The atomic electron affinity of hydrogen is 0.75 eV. The atomic electron affinity of helium is not positive, as its atom forms no stable anion.